Calculated properties

trigonal AlGaMnTe₃Se [P3m1] / r²SCAN+rVV10 / formation energy: -0.53 eV per atom
MgBr2 [P-3m1] / PET-OMATPES (a learned potential that was trained on r²SCAN), at its own relaxed structure and not DFT's / formation energy: -1.72 eV per atom; vs experimental value: formation enthalpy -524.2 kJ/mol (powder, 298 K, solution calorimetry)
orthorhombic magnesium iridium germanide Mg₂Ir₂Ge [Immm] / DFT (PBEsol) / formation energy: -0.40 eV per atom
orthorhombic Ba₅I₂O₁₂ [Pnma] / DFT (r2SCAN) / formation energy: -2.07 eV per atom; vs experimental value: Ba5I2O12 (phase not stated): formation enthalpy -944.7 kcal/mol (298 K)
orthorhombic Mn₃Po₂Te [Pmmn] / r²SCAN+rVV10 / formation energy: -0.41 eV per atom
tetragonal copper gallium manganese selenide Cu₂GaMnSe₄ [I4̄2m] / MS-PBEl (remark: doubtful: it includes the strain energy of another functional's geometry) / formation energy: -0.39 eV per atom
monoclinic cesium cadmium gallium phosphide CsCdGaP₂ [C2/m] / DFT (PBEsol) / formation energy: -0.28 eV per atom
rhombohedral Sr₆CaZrB₆O₁₈ [R3̄] / hybrid DFT (HSE06) / formation energy: -2.99 eV per atom
V4WRu [P4/mmm] / DFT (r2SCAN) / formation energy: -0.25 eV per atom
orthorhombic lutetium indium telluride LuInTe₃ [Cmc2₁] / BLYP+D3(BJ) (remark: doubtful: it includes the strain energy of another functional's geometry) / formation energy: -0.80 eV per atom
monoclinic potassium sodium indium iodide KNaIn₂I₄ [P2/m] / DFT (PBEsol) / formation energy: -1.01 eV per atom
orthorhombic lutetium nickel germanide Lu₃Ni₂Ge₃ [Cmcm] / DFT (r2SCAN) / formation energy: -0.85 eV per atom
MgₓZn₁₋ₓSiN₂ (x = 0.75) [Pna2₁], random alloy / DFT (r2SCAN) / formation energy: -1.27 eV per atom
SrYSn6 [P4/mmm] / DFT (r2SCAN) / formation energy: -0.40 eV per atom
Zr12Al3Sb [Pmmm] / DFT (r2SCAN) / formation energy: -0.31 eV per atom
rhombohedral bismuth sulfide Bi₈S₃ [R3̄m] / r²SCAN+rVV10 / formation energy: -0.17 eV per atom
orthorhombic IrCoNb₂Zr₂Si₄ [C222] / hybrid DFT (HSE06) (remark: doubtful) / formation energy: -0.59 eV per atom
NbV2O7 [Pa-3] / r²SCAN+U / formation energy: -2.56 eV per atom
tetragonal Zn₂SiO₄ [I4̄2d] / rMS-RPBEl (remark: doubtful: it includes the strain energy of another functional's geometry) / formation energy: -1.85 eV per atom; vs experimental value: Zn2SiO4 (R-3): formation enthalpy -1636.7 kJ/mol (298 K)
tetragonal CoAu₄Ni₂Cu intermetallic [P4mm] / optB86b-vdW (remark: doubtful: it includes the strain energy of another functional's geometry) / formation energy: 0.10 eV per atom
triclinic sodium copper plutonium chloride Na₂CuPuCl₈ [P1̄] / r²SCAN+rVV10 / formation energy: -1.77 eV per atom
tetragonal LaOSe [I4/mmm] / DFT (r2SCAN) / formation energy: -2.83 eV per atom
C26H24Cl2N8NiO10S2 [P-1] / r²SCAN+rVV10 / formation energy: -0.09 eV per atom
Cs3Eu2Cl9 [P-3m1] / r²SCAN+rVV10 / formation energy: -2.38 eV per atom
orthorhombic B [Pnnm] / hybrid DFT (HSE06) / formation energy: 0.03 eV per atom; vs experimental value: B (amorphous): formation enthalpy 3.8 kJ/mol (298.15 K, relative to crystalline boron)
Ba2LaIn4B4N4 [P-6m2] / DFT (PBEsol) / formation energy: -0.90 eV per atom
orthorhombic Rh₄Ba₂Ge₂AsP [Amm2] / DFT (PBEsol) / formation energy: -0.87 eV per atom
cubic K₃Ag intermetallic [Fm3̄m] / DFT (r2SCAN) / formation energy: 0.17 eV per atom
tetragonal rubidium potassium rhenium oxide RbK₂ReO₄ [I4̄] / r²SCAN+rVV10 / formation energy: -1.85 eV per atom
rhombohedral Au₂CuSn intermetallic [R3m] / SG4 / formation energy: -0.05 eV per atom
monoclinic TcTl₂Br₄Cl₂ [C2/m] / r²SCAN+rVV10 / formation energy: -0.96 eV per atom
tetragonal Zr₄PdPt intermetallic [P4/mcc] / DFT (r2SCAN) / formation energy: -0.65 eV per atom